Calculations on La2MgMnSe5 (space group Cmc21) with r2SCAN yield a magnitude of e²qQ/h at the Mn site of 34.7 MHz and a highest zero-field quadrupole resonance frequency of the Mn nuclei of 10.4 MHz.
With r2SCAN, we obtain for Gd₂SnS₅ (space group Pbam) a Néel temperature T_N of 16 K, a MFA critical temperature T_c of 21 K, a Curie–Weiss temperature of -14 K, a spin-wave bandwidth of 1.7 meV, a spin-wave velocity along the fastest direction of 0.74 km s⁻¹ and a smallest spin wave velocity of 0.47 km s⁻¹.
Calculations on BiNiIO6 (space group P312) with r2SCAN+U yield a mass per unit volume of 7.01 g/cm^3 and a signed distance to the hull of all other phases (positive above) of -71 meV per atom.
Calculations on ScTiCoRu (space group P4mm) with r2SCAN yield a ⟨V_Bader⟩(Sc) of 10.2 Å³, a ⟨V_Bader⟩(Ti) of 9.7 Å³, a ⟨V_Bader⟩(Co) of 18.3 Å³ and a ⟨V_Bader⟩(Ru) of 21.4 Å³.
Calculations on HfZrC (space group C2/m) with r2SCAN yield a magnitude of e²qQ/h at the Zr site of 10.0 MHz, a highest zero-field quadrupole resonance frequency of the Zr nuclei of 2.84 MHz, a principal component of the electric field gradient at the carbon site of 0.22 ×10²¹ V/m² and a η_Q(C) of 0.12.
With BEEF-vdW, we obtain for U2PtC2 (space group I4/mmm) a near-Fermi-level density of states (DOS, window half-width ≈ 0.4 eV) of 1.603 states/eV per atom, a spin polarization around the Fermi energy of 69.41 % and a largest on-site spin moment of 1.484 Bohr magnetons.
With r2SCAN, we obtain for Ca₃Rh₂Zn₉ (space group Immm) an absorption cross section per unit volume of a small sphere in water from 400 to 700 nm of 23 μm²/μm³ and an absorption cross section per unit volume of a small sphere in water from 700 to 1350 nm of 4.0 μm²/μm³.
Calculations on K₃CeDy₃Se₈ (space group R-3m) with r2SCAN+rVV10 shifted to the HSE06 gap (remark: 4f levels left out) yield a calculated energy difference ΔE (absorption onset minus band gap) of 0.42 eV, a threshold energy for direct absorption of 10 per micrometer of 2.58 eV, an α_dir(589 nm) of 0.089 per μm and an ideal PCE at 0.5 μm absorber thickness (direct transitions only) of 13.6 %.
With r2SCAN, we obtain for GdSnGe (space group Cmcm) a CIE 1976 lightness of 76, a redness (a*) of 2, a CIE 1976 b* coordinate of 3 and a chroma (C*_ab) of 4.
With r2SCAN+rVV10, we obtain for InAl₂Br₈ (space group C2/m) a minimum aluminum–bromine bond distance d_min of 2.26 Å and a minimum indium–bromine bond distance d_min of 2.91 Å.
Calculations on LiVS2 (space group P-3m1) with r2SCAN yield a V 3d partial density of states at the Fermi level per eV per V atom of 0.33 and a S 3p partial density of states at the Fermi level per eV per S atom of 0.052.
Calculations on anti-K2NiF4-type Ca₄As₂O with HSE06 + spin-orbit coupling yield an intrinsic S at 900 K of -405 μV/K.
With time-dependent r2SCAN, we obtain for ErAuAl₄Ge₂ (space group R-3m) an energy of the dominant peak in the electron energy-loss spectrum from time-dependent DFT of 16.0 eV.
With PBE+D3, we obtain for TbB₄ (space group P4/mbm) a compression modulus of 188 GPa. Experimentally, it has a bulk modulus of 176.1 GPa (powder, 295 K, diamond-cell XRD to 10 GPa).
With r2SCAN, we obtain for Ag₅F₈ (space group C2/m) (remark: metallic, and in good metals electrons carry most of the heat) a bulk-to-shear modulus ratio of 3.34, a longitudinal sound velocity of 2.83 km s⁻¹, a transverse speed of sound of 1.31 km s⁻¹, an average sound speed v_avg of 1.48 km s⁻¹, a Debye temperature θ_D of 176 K and a glass limit of κ_lat of 0.49 W/m-K.
With r2SCAN+rVV10, we obtain for HfGe₄ (space group Pmma) (spin-unpolarized) a V/N of 19.6 Å^3/atom.